Calculated properties

monoclinic TiPtTe$_{4}$ (space group P2/m), P = 6 GPa
functional: PBEsol+DMFT
Sommerfeld coefficient γ: 9.594 mJ/(mol K²)

monoclinic Nb$_{2}$W$_{8}$Mo (space group C2/m)
functional: r2SCAN
energy above the convex hull: 21 meV atom⁻¹
cohesive energy: 7.52 eV atom⁻¹
N(E$_{F}$): 0.39 per eV per atom
bare linear specific-heat coefficient γ$_{b}$: 10.0 mJ/(mol K²)
crystal density: 16.34 g/cc
heat of formation with spin-orbit effects included: -0.032 eV atom⁻¹

Zr4FeRh (space group I422)
functional: r2SCAN
energy above the convex hull: 62 meV atom⁻¹
cohesive energy: 5.76 eV atom⁻¹
N(E$_{F}$): 0.98 per eV per atom
bare linear specific-heat coefficient γ$_{b}$: 13.80 mJ/(mol K²)
crystal density: 7.42 g/cc

trigonal Ru$_{3}$MoN$_{2}$ (space group P3m1)
functional: PBEsol+DMFT
Sommerfeld coefficient γ: 11.268 mJ/(mol K²)

rhombohedral Co$_{6}$Ni$_{8}$Pt (space group R$\bar{3}$)
functional: r2SCAN
energy above the convex hull: 46 meV atom⁻¹
cohesive energy: 4.75 eV atom⁻¹
N(E$_{F}$): 1.02 per eV per atom
bare linear specific-heat coefficient γ$_{b}$: 36.0 mJ/(mol K²)
crystal density: 10.25 g/cc
heat of formation with spin-orbit effects included: 0.002 eV atom⁻¹

tetragonal V$_{2}$H (space group I4$_{1}$/amd)
functional: PBEsol+DMFT
Sommerfeld coefficient γ: 6.417 mJ/(mol K²)
observed: VH0.5 (alloy): Sommerfeld coefficient 4.54 mJ/(mol K²)

Y4RuCd (space group F-43m)
functional: r2SCAN
energy above the convex hull: 1 meV atom⁻¹
cohesive energy: 4.30 eV atom⁻¹
N(E$_{F}$): 0.85 per eV per atom
bare linear specific-heat coefficient γ$_{b}$: 12.00 mJ/(mol K²)
crystal density: 5.98 g/cc

triclinic BaAg$_{2}$SnTeS$_{3}$ (space group P1)
functional: r2SCAN+rVV10
heat capacity at 50 K and constant volume: 93.6 J/(mol K)
heat capacity at 100 K and constant volume: 143.2 J/(mol K)
heat capacity at 200 K and constant volume: 178.4 J/(mol K)
heat capacity at 298 K and constant volume: 189.6 J/(mol K)
heat capacity at 600 K and constant volume: 196.8 J/(mol K)
heat capacity at 1000 K and constant volume: 198.4 J/(mol K)

orthorhombic RuSi (space group Pnma)
functional: PBEsol+DMFT
Sommerfeld coefficient γ: 3.790 mJ/(mol K²)

orthorhombic BaIn$_{2}$Ga$_{4}$ (space group Immm)
functional: r2SCAN
energy above the convex hull: 41 meV atom⁻¹
cohesive energy: 2.92 eV atom⁻¹
N(E$_{F}$): 0.37 per eV per atom
bare linear specific-heat coefficient γ$_{b}$: 6.16 mJ/(mol K²)
crystal density: 6.30 g/cc

ScZr2Au (space group P4mm)
functional: r2SCAN
energy above the convex hull: 93 meV atom⁻¹
cohesive energy: 5.07 eV atom⁻¹
N(E$_{F}$): 0.70 per eV per atom
bare linear specific-heat coefficient γ$_{b}$: 6.60 mJ/(mol K²)
crystal density: 8.13 g/cc
heat of formation with spin-orbit effects included: -0.377 eV atom⁻¹

orthorhombic Pd$_{3}$Au$_{2}$Sb (space group Cmmm)
functional: r2SCAN
energy above the convex hull: 73 meV atom⁻¹
cohesive energy: 3.84 eV atom⁻¹
N(E$_{F}$): 0.50 per eV per atom
bare linear specific-heat coefficient γ$_{b}$: 7.08 mJ/(mol K²)
crystal density: 13.7 g/cc
heat of formation with spin-orbit effects included: -0.220 eV atom⁻¹

rhombohedral Zr$_{2}$Mn$_{3}$Ga (space group R$\bar{3}$m), P = 5 GPa
functional: PBEsol+DMFT
Sommerfeld coefficient γ: 23.892 mJ/(mol K²)

amorphous AsTeS (atomic ratio As:Te:S = 35:53:12)
functional: r2SCAN+rVV10
remark: a learned potential made the glass
phonon entropy S$_{ph}$ (T = 300 K): 5.45 k_B per atom
zero point energy E$_{ZP}$: 23.0 meV atom⁻¹

orthorhombic LaGe (space group Cmcm)
functional: r2SCAN
energy above the convex hull: 11 meV atom⁻¹
cohesive energy: 4.84 eV atom⁻¹
N(E$_{F}$): 0.55 per eV per atom
bare linear specific-heat coefficient γ$_{b}$: 2.60 mJ/(mol K²)
crystal density: 6.50 g/cc
observed: LaGe (Pnma): Sommerfeld coefficient 5 mJ/(mol K²) (from the heat capacity, on a single crystal)

tetragonal ScTaSn (space group P4/nmm)
functional: r2SCAN
energy above the convex hull: 55 meV atom⁻¹
cohesive energy: 5.51 eV atom⁻¹
N(E$_{F}$): 0.63 per eV per atom
bare linear specific-heat coefficient γ$_{b}$: 4.47 mJ/(mol K²)
crystal density: 8.86 g/cc
heat of formation with spin-orbit effects included: -0.425 eV atom⁻¹

cubic SrLaIn$_{4}$ (space group F$\bar{4}$3m)
functional: r2SCAN
energy above the convex hull: 91 meV atom⁻¹
cohesive energy: 3.11 eV atom⁻¹
N(E$_{F}$): 0.58 per eV per atom
bare linear specific-heat coefficient γ$_{b}$: 8.22 mJ/(mol K²)
crystal density: 6.79 g/cc

tetragonal Mg$_{2}$PtAuSb$_{2}$ (space group P$\bar{4}$m2)
functional: PBEsol
linear CTE α$_{avg}$ (300 K): 12.09 ×10⁻⁶ K⁻¹
Grüneisen γ(300 K): 1.800
C$_{p}$(300 K): 146.28 J/(mol K)
standard entropy at 298.15 K: 223.26 J/(mol K)

monoclinic VWCN (space group Pm)
functional: PBEsol+DMFT
Sommerfeld coefficient γ: 1.044 mJ/(mol K²)

hexagonal Cr$_{3}$GeC$_{2}$ (space group P6$_{3}$/mmc)
functional: r2SCAN
energy above the convex hull: 15 meV atom⁻¹
cohesive energy: 4.95 eV atom⁻¹
N(E$_{F}$): 0.65 per eV per atom
bare linear specific-heat coefficient γ$_{b}$: 9.12 mJ/(mol K²)
crystal density: 6.41 g/cc

cubic Zr$_{4}$IrAu (space group F$\bar{4}$3m)
functional: r2SCAN
energy above the convex hull: 31 meV atom⁻¹
cohesive energy: 6.13 eV atom⁻¹
N(E$_{F}$): 0.76 per eV per atom
bare linear specific-heat coefficient γ$_{b}$: 10.74 mJ/(mol K²)
crystal density: 9.97 g/cc
heat of formation with spin-orbit effects included: -0.596 eV atom⁻¹

monoclinic InZr$_{3}$Te$_{6}$ (space group P2$_{1}$/m)
functional: r2SCAN+rVV10
energy above the convex hull: 71 meV atom⁻¹
cohesive energy: 4.44 eV atom⁻¹
N(E$_{F}$): 0.27 per eV per atom
bare linear specific-heat coefficient γ$_{b}$: 6.4 mJ/(mol K²)
crystal density: 6.32 g/cc
heat of formation with spin-orbit effects included: -0.875 eV atom⁻¹

Hf2CN (space group R-3m)
functional: r2SCAN
heat capacity at 50 K and constant volume: 14.8 J/(mol K)
heat capacity at 100 K and constant volume: 36.4 J/(mol K)
heat capacity at 200 K and constant volume: 62.0 J/(mol K)
heat capacity at 298 K and constant volume: 77.2 J/(mol K)
heat capacity at 600 K and constant volume: 92.8 J/(mol K)
heat capacity at 1000 K and constant volume: 97.2 J/(mol K)

Pu2Pt4GaSi3 (space group P-4m2)
functional: r2SCAN
energy above the convex hull: 0.0 meV atom⁻¹
cohesive energy: 5.63 eV atom⁻¹
N(E$_{F}$): 0.70 per eV per atom
bare linear specific-heat coefficient γ$_{b}$: 16.6 mJ/(mol K²)
crystal density: 13.28 g/cc
heat of formation with spin-orbit effects included: -1.005 eV atom⁻¹

tetragonal MnFe$_{3}$Al$_{4}$ (space group P4/mmm)
functional: r2SCAN
cohesive energy: 4.21 eV atom⁻¹
N(E$_{F}$): 0.40 per eV per atom
bare linear specific-heat coefficient γ$_{b}$: 7.52 mJ/(mol K²)
crystal density: 5.26 g/cc

monoclinic Cu$_{2}$InGaO$_{4}$ (space group C2/m)
functional: PBEsol
frequency of the lowest Γ-point optical mode (negative values denote imaginary frequencies): 94.21 cm-1
linear CTE α$_{avg}$ (300 K): 5.437 ×10⁻⁶ K⁻¹
Grüneisen γ(300 K): 0.848
C$_{p}$(300 K): 159.92 J/(mol K)
standard entropy at 298.15 K: 184.24 J/(mol K)

Ca2AgSb (space group P4/mmm)
functional: r2SCAN+rVV10
energy above the convex hull: 137 meV atom⁻¹
cohesive energy: 3.33 eV atom⁻¹
N(E$_{F}$): 0.26 per eV per atom
bare linear specific-heat coefficient γ$_{b}$: 2.48 mJ/(mol K²)
crystal density: 4.93 g/cc
heat of formation with spin-orbit effects included: -0.732 eV atom⁻¹

tetragonal ZnCrIrO$_{6}$ (space group P4$_{2}$nm)
functional: r2SCAN
heat capacity at 50 K and constant volume: 18.0 J/(mol K)
heat capacity at 100 K and constant volume: 58.5 J/(mol K)
heat capacity at 200 K and constant volume: 129.6 J/(mol K)
heat capacity at 298 K and constant volume: 168.3 J/(mol K)
heat capacity at 600 K and constant volume: 207.0 J/(mol K)
heat capacity at 1000 K and constant volume: 217.8 J/(mol K)

rhombohedral BaGa$_{2}$Sb$_{2}$O$_{7}$ (space group R32)
functional: r2SCAN
heat capacity at 50 K and constant volume: 72 J/(mol K)
heat capacity at 100 K and constant volume: 130 J/(mol K)
heat capacity at 200 K and constant volume: 197 J/(mol K)
heat capacity at 298 K and constant volume: 235 J/(mol K)
heat capacity at 600 K and constant volume: 278 J/(mol K)
heat capacity at 1000 K and constant volume: 292 J/(mol K)

hexagonal Na$_{6}$MnTe$_{4}$ (space group P6$_{3}$mc)
functional: r2SCAN+rVV10
heat capacity at 50 K and constant volume: 128 J/(mol K)
heat capacity at 100 K and constant volume: 213 J/(mol K)
heat capacity at 200 K and constant volume: 256 J/(mol K)
heat capacity at 298 K and constant volume: 266 J/(mol K)
heat capacity at 600 K and constant volume: 272 J/(mol K)
heat capacity at 1000 K and constant volume: 274 J/(mol K)

monoclinic CrNb$_{2}$O$_{6}$ (space group C2/c)
functional: r2SCAN+U
vibrational entropy S$_{vib}$ at T = 50 K: 9.0 J/(mol K)
vibrational entropy S$_{vib}$ at T = 100 K: 38.7 J/(mol K)
vibrational entropy S$_{vib}$ at T = 200 K: 107.1 J/(mol K)
vibrational entropy S$_{vib}$ at T = 298 K: 168.3 J/(mol K)
vibrational entropy S$_{vib}$ at T = 600 K: 301.5 J/(mol K)
vibrational entropy S$_{vib}$ at T = 1000 K: 410.4 J/(mol K)

orthorhombic PdSn$_{3}$P$_{4}$ (space group Amm2)
functional: PBEsol+DMFT
Sommerfeld coefficient γ: 4.768 mJ/(mol K²)